Computed values

According to r2SCAN, PdSe₂S₂ [P1̄] has a spectral reflectance R(λ) at 450 nm of 38 %, a spectral reflectance R(λ) at 550 nm of 42 %, a spectral reflectance R(λ) at 633 nm of 50 % and a spectral reflectance R(λ) at 650 nm of 52 %.

According to r²SCAN with HSE06's shift, amorphous As23Se41Te36 (remark: a learned potential made the glass; this method failed a lab check: Tauc gap, between like materials) has a theoretical Tauc band gap of 0.906 eV.

According to PBEsol+D3(BJ), Al₃PAsSb [P3m1] has a formation energy per atom of -0.25 eV atom⁻¹.

At the r2SCAN level, hcp aluminum shows a DOS within ~0.2 eV of E_F of 0.385 states/eV per atom and an avg. Fermi velocity v_F of 15.34 10⁵ m/s.

At the r2SCAN level, CaC₄O₄ (calcium squarate) [I4/mcm] shows a magnetization M of 0.00 μ_B/atom.

According to r²SCAN+rVV10, Rb2CaCdP2 [Ibam] has a m*_DOS (electrons) of 0.23 m₀, an effective density of states in the conduction band at room temperature of 2.8e+18 cm^-3, an energy offset of the second conduction band from the first of 0.23 eV, a valence-band hole effective mass of 1.4 m₀, a m_h* (DOS) of 2.7 m₀ and an effective density of states in the valence band at room temperature of 1.1e+20 cm^-3.

At the r2SCAN level, the (010) surface of BaBi2O5 [Cmcm] (ending in 2 O over Ba) shows an azimuthally averaged tensile surface stress of 0.6 N/m.

At the r²SCAN+D3(BJ) level, 4Hb-tantalum(IV) sulfide shows a mean atomic volume of 19.1 Å³/atom. Experiment gives TaS2 (Fmm2) a volume of 35.06 Å³/atom (diffraction).

At the PBE0 level, La on Al's site next to La on Al's site in alpha-Al2O3 [R-3c] shows a (2+/1+) level relative to the valence band maximum of 0.91 eV, a (1+/0) level relative to the valence band maximum of 1.44 eV and a (0/1-) level relative to the valence band maximum of 8.44 eV.

At the r2SCAN level, FeMnTiSi [F4̄3m] shows a Ti 3d electron count per atom (filled states) of 3.0, an occupied Ti 3d band center relative to the Fermi level of -2.30 eV, a Mn 3d electron count per atom (filled states) of 6.1, an occupied Mn 3d band center relative to the Fermi level of -1.60 eV, a Fe 3d electron count per atom (filled states) of 7.0 and an occupied Fe 3d band center relative to the Fermi level of -1.90 eV.

According to r2SCAN, MnSrLi₃N₃ [R3̄] has a maximum integrated spin magnetization within an atomic sphere of 1.70 μ_B.

At the r²SCAN+rVV10 level, amorphous Zr₀.₅Nb₀.₃La₀.₂O₂.₀₅ (remark: a learned potential made the glass) shows a specific heat capacity in the harmonic approximation at 100 K of 0.181 J g⁻¹ K⁻¹, a specific heat capacity in the harmonic approximation at 150 K of 0.274 J g⁻¹ K⁻¹, a specific heat capacity in the harmonic approximation at 200 K of 0.345 J g⁻¹ K⁻¹, a specific heat capacity in the harmonic approximation at 250 K of 0.397 J g⁻¹ K⁻¹, a specific heat capacity in the harmonic approximation at room temperature of 0.434 J g⁻¹ K⁻¹ and a specific heat capacity in the harmonic approximation at 400 K of 0.482 J g⁻¹ K⁻¹.

At the HSE06 level, orthorhombic bismuth fluoride shows a theoretical minimum direct energy gap of 6.000 eV.

At the PBEsol+U level, EuCl₃ (europium trichloride) [P2₁/m] shows a total (electronic + ionic) dielectric constant of 9.1.

At the r2SCAN level, Ca3Hf2TaN6 [C2/m] shows a C44 of 159 GPa, a C55 of 158 GPa, a C66 of 136 GPa, a C15 of 9.3 GPa, a C25 of 2.1 GPa and a C35 of 9.8 GPa.

At the r2SCAN level, FeTi₂Si₂ [C2/m] shows a maximum local magnetic moment of 1.06 μ_B, a spontaneous magnetization of 0.00 T, a magnitude of the spin polarization at the Fermi level of 0.00 % and an energy of the lowest non-ferromagnetic order relative to the ferromagnetic state of -19 meV per magnetic atom.

According to perturbation theory (r²SCAN), ScBiTeO₆ [P3̄1c] has an electronic relative permittivity ε_el provided to AMSET of 4.7.

At the r²SCAN+U level, VFeMg₃₀O₃₂ [P4/mmm] shows a mean atomic volume of 9.4 Å³/atom.

According to r²SCAN shifted to the HSE06 gap, HfBa₅N₄F₂ [Amm2] has a theoretical absorption onset energy minus bandgap of 0.37 eV, an optical absorption edge at 10 μm⁻¹ (direct transitions only) of 3.02 eV, a direct contribution to the absorption coefficient at 589 nm of 0.93 per μm and a theoretical maximum power conversion efficiency of a 0.5 μm thick solar cell from direct absorption of 16.7 %.

At the r2SCAN level, Ti₄PdS₈ [R3̄m] shows a Pd 4d contribution to N(E_F) in states per eV per Pd atom of 0.78, a Ti 3d contribution to N(E_F) in states per eV per Ti atom of 0.76 and a S 3p contribution to N(E_F) in states per eV per S atom of 0.12.

According to SevenNet-l3i5 (machine-learned potential), Cu₄PtIrMg₂ [I4/mmm] has a minimum optical phonon frequency ω_min at the Γ point (imaginary modes negative) of 48.71 cm⁻¹.

According to r2SCAN, RhPd5Pt4 [C2/m] (remark: metallic, and in good metals electrons carry most of the heat) has a bulk/shear modulus ratio of 3.02, a longitudinal speed of sound of 4.45 km/s, a shear wave velocity of 2.13 km/s, an average sound velocity of 2.40 km/s, a T_D of 289 K and a glass limit of κ_lat of 0.80 W/mK.

At the HSE06 level, MnP-type IrSi [Pnma] shows a DOS within ~0.4 eV of E_F of 0.278 states/eV per atom.

According to PBE0, a B-on-Si substitution neighboring a Hf-on-Si substitution (B_Si–Hf_Si) in α-quartz silicon dioxide [P3₂21] has a complex binding energy (energy cost of separating the pair) for B_Si⁰ + Hf_Si⁰ ⇌ (B_Si-Hf_Si)⁰ of 0.43 eV and a complex binding energy (energy cost of separating the pair) for B_Si¹⁻ + Hf_Si⁰ ⇌ (B_Si-Hf_Si)¹⁻ of 0.27 eV.

At the r²SCAN shifted to the HSE06 gap + SOC level, TaTiBi₃O₉ [P2₁] shows a n(589 nm) nearly ⊥ ab of 2.43, a refractive index for 589 nm light polarised parallel to the b-axis of 2.45 and a refractive index at 589 nm in a direction 7° from the a axis of 2.49.

At the r2SCAN level, Nb2PdAu [Cmmm] (remark: metallic, and in good metals electrons carry most of the heat) shows a bulk/shear modulus ratio of 2.40, a longitudinal speed of sound of 5.06 km/s, a shear wave velocity of 2.62 km/s, an average sound velocity of 2.93 km/s, a T_D of 342 K and a glass limit of κ_lat of 0.88 W/mK.

At the HSE06 + SOC level, p-type conduction in langasite-type Ga₂Ba₃Ge₄O₁₄ (remark: The holes are so heavy that they may hop rather than move in bands, which the calculation assumes) shows a S (900 K, doping 1e+18 cm⁻³) of 831 μV K⁻¹, a S (900 K, doping 1e+19 cm⁻³) of 632 μV K⁻¹, a S (900 K, doping 1e+20 cm⁻³) of 434 μV K⁻¹ and a S (900 K, doping 1e+21 cm⁻³) of 234 μV K⁻¹.

According to DD-RSH-CAM, an O vacancy (V_O) in K₃SmP₂O₈ [P2₁/m] (site 2e at 0.94 0.25 0.9) (remark: further charges may be stable; By its imaginary polar vibration the perfect crystal would distort at 0 K, and these numbers are for the undistorted form; 4f levels left out) has a (2+/1+) level relative to the valence band maximum of 3.60 eV, a (2+/1+) level's depth below the conduction band minimum of 5.70 eV, a (1+/0) level relative to the valence band maximum of 4.45 eV and a (1+/0) level's depth below the conduction band minimum of 4.85 eV.

According to r2SCAN, BaP₁₀ [Cmc2₁] has a bulk/shear modulus ratio of 1.43, a longitudinal speed of sound of 4.44 km/s, a shear wave velocity of 2.67 km/s, an average sound velocity of 2.95 km/s, a T_D of 309 K and a glass limit of κ_lat of 0.67 W/mK.

According to HSE06, AlGa₆P₅As₂ [R3m] (on the lattice of In6AlP5As2) has a theoretical minimum direct energy gap of 0.630 eV.

According to PET-OMat-S (machine-learned potential), Ni₃Mo [Pm3̄n] has a minimum optical phonon frequency ω_min at the Γ point (imaginary modes negative) of 109.2 cm⁻¹.

At the r²SCAN with HSE06 band edges level, Ga on the As site (Ga_As) in α-quartz-type gallium orthoarsenate (in the growth that favours it most) shows an E_f(q = +1, E_F = E_VBM) of 3.34 eV, an E_f(q = -1, E_F = E_VBM) of 7.19 eV and an E_f(q = -2, E_F = E_VBM) of 10.44 eV.